Within GW (G₀W₀@PBE), caesium hydride (CsH) in Pm-3m (+1% biaxial strain in the (111) plane) is found to have a theoretical direct band gap of 4.429 eV. In experiments on CsH (Fm-3m), the band gap is 4.4 eV (at zero pressure).

Within r2SCAN+rVV10, C28H37N3O9 in P1 is found to have a shortest H–O distance of 0.97 Å, a shortest H–N distance of 1.01 Å, a shortest C–H distance of 1.08 Å, a shortest C–O distance of 1.22 Å, a shortest C–N distance of 1.34 Å and a nearest-neighbour C–C distance of 1.38 Å.

AgSn2BrCl4 in C2/m was studied in r2SCAN+rVV10 shifted to the HSE06 gap, where its refractive index at 589 nm at 28° to the c axis equals 2.35, its 589 nm refractive index along an indicatrix axis inclined at 49° to a equals 2.56 and its index of refraction for b-polarized light (589 nm) equals 2.57.

Within r²SCAN, the (1 1 2) surface plane of Sr3AlO4F in I4/mcm (top layer a half-occupied layer of Sr4O2, then 2 O) is found to have a mean in-plane tensile surface stress of -0.2 N/m.

Sr2NpO5 in C2/c was studied in HSE, where its theoretical bandgap energy equals 4.10 eV.

Within r²SCAN, InGaAs2 (110) contacted by Cd is found to have an interface energy of 0.47 J/m².

Gd3InO in Pm-3m was studied in r²SCAN, where its shear modulus μ equals 48 GPa and its Young's modulus (Y) equals 121 GPa.

Within r²SCAN, a self-trapped hole (STH) in orthorhombic silver gallium disulfide (remark: no self-trapped carrier was found) is found to have a self-trapping energy of 0.00 eV.

Gd2Hf2O7 in Fd-3m was studied in r²SCAN, where its convex hull distance ΔE_hull equals 0.0 meV per atom, its cohesive energy E_c equals 7.49 eV/atom, its crystallographic density D_x equals 8.90 g/cm3 and its ΔE_f with SOC equals -3.797 eV/atom.

Within r2SCAN+rVV10 shifted to the HSE06 gap, C11H6ClMnO4S in P-1 is found to have a n_∞ of 1.88, an ε_∞ of 3.54, a refractive index at 589 nm of 1.94, a long-wavelength Δn of 0.212, a birefringence at 589 nm of 0.243 and an Abbe no. of 20.

α-anhydrous magnesium sulfate was studied in r²SCAN, where its electron DOS effective mass equals 0.50 m₀, its conduction band effective density of states N_c at 300 K equals 8.9e+18 per cm³, its energy separation between the two lowest conduction bands equals 1.84 eV, its hole effective mass equals 2.3 m₀, its hole DOS mass m_dh equals 2.9 m₀ and its N_V (300 K) equals 1.3e+20 per cm³.

galena (lead monosulfide) was studied in r2SCAN+rVV10, where its K_0 equals 61 GPa. In experiments on it, the bulk modulus is 52.88 GPa (galena, 298 K).

LiZnInF6 in P42nm was studied in r²SCAN, where its energy separation ΔE to the next valence band equals 0.00 eV.

La3ZnAl2 in P4/mmm was studied in r²SCAN, where its wavelength of the dip in R(λ) equals 620 nm and its dip reflectance equals 56 %.

An As–P defect pair (AsSi–PSi) in 4H-carborundum was studied in r²SCAN, where its (0/+2) charge transition level above the VBM equals 2.36 eV.

Within r2SCAN+rVV10, Ba2CuTeS5 in Cmc21 is found to have an a-axis hole effective mass of 0.36 m₀, a hole effective mass along c of 1.5 m₀ and a hole mass along the b-axis of 32 m₀.

Ba2PdPt4Sn3 in P-4m2 was studied in r²SCAN, where its 5s orbital population per Sn atom (occupied states) equals 1.6, its barycentre of the filled part of the Sn 5s band referenced to the Fermi energy equals -7.63 eV, its 5p orbital population per Sn atom (occupied states) equals 2.9 and its barycentre of the filled part of the Sn 5p band referenced to the Fermi energy equals -3.26 eV.

Within r²SCAN, TiTaMo in C2/m is found to have a wavelength of the dip in R(λ) of 480 nm and a dip reflectance of 51 %.

Ra2CdPoO6 in Fm-3m was studied in r²SCAN, where its CBM effective mass equals 0.15 m₀.

Na6InCl8 in Fm-3m was studied in r²SCAN, where its total magnetic moment per atom equals 0.00 Bohr magnetons per atom.

Within mBJ, BaBiSbO6 in P312 is found to have a CBM effective mass of 0.77 m₀.

Within PET-OMat-S (machine-learned potential), Ga2SnTe in I-42d (+3% uniaxial strain along [100]) is found to have an average volume per atom of 31.8 Å3/atom.

Within r2SCAN+rVV10, CsPa2S5 in Immm is found to have a transport spin polarization of 100 %.

Within r2SCAN+rVV10, vanadium trifluoride oxide (VOF3) in Pna21 is found to have an average volume per atom of 12.4 Å3/atom. Experiment gives VOF3 (P21/c) a volume of 13.02 Å³/atom (183 K, diffraction).

Rh5Pt7 in P-1 was studied in r²SCAN, where its μ_0M_s equals 0.40 T and its electron spin polarisation at ε_F equals 21 %.

La2Ni4AlSi in P-3m1 was studied in r²SCAN, where its unscreened intraband plasma energy equals 4.40 eV, its smallest principal value of unscreened ħω_p equals 2.91 eV, its lowest plasmon energy equals 12.67 eV, its localized surface plasmon resonance quality factor −ε_1/ε_2 at 633 nm equals 0.28, its solar absorptance α_s (opaque) equals 41 % and its visible light transmission (VLT) through a 10 nm film equals 32 %.

Within r²SCAN, AgPtF6 in P-1 is found to have an E_form of -1.47 eV/atom.

Within r2SCAN+U+rVV10 shifted to the HSE06 gap, NiH2I2 in C2/m is found to have a refractive index at 589 nm at 3° to the c axis of 2.10, a 589 nm refractive index along an indicatrix axis inclined at 39° to a of 2.34 and a n (λ = 589 nm, E at 39° to b) of 2.38.

Within r2SCAN+rVV10, melt-quenched amorphous Si84C16 (mass density 2.512 g cm⁻³) (remark: a learned potential made the glass) is found to have a constant-volume specific heat (harmonic approximation, 500 K) of 0.868 J g⁻¹ K⁻¹ and a constant-volume specific heat (harmonic approximation, 600 K) of 0.899 J g⁻¹ K⁻¹.

Within r2SCAN+U, h-ytterbium manganite is found to have an absolute value of the spin moment μ_S at the Yb site (SOC included) of 0.86 μ_B, an absolute value of the spin moment μ_S at the Mn site (SOC included) of 3.25 μ_B and a net spin magnetic moment including spin–orbit interaction of 2.25 μB per formula unit.

Within r²SCAN, Pd3Ga7 in Im-3m is found to have an unscreened intraband plasma energy of 5.21 eV, a lowest plasmon energy of 14.15 eV, a localized surface plasmon resonance quality factor −ε_1/ε_2 at 633 nm of 0.36, a solar absorptance α_s (opaque) of 34 %, a visible light transmission (VLT) through a 10 nm film of 16 % and a mean imaginary dielectric constant ε₂ due to interband transitions at wavelengths of 800 to 2500 nm of 35.

C11H11CaNO7 in P-1 was studied in r2SCAN+rVV10, where its K_0 equals 20 GPa.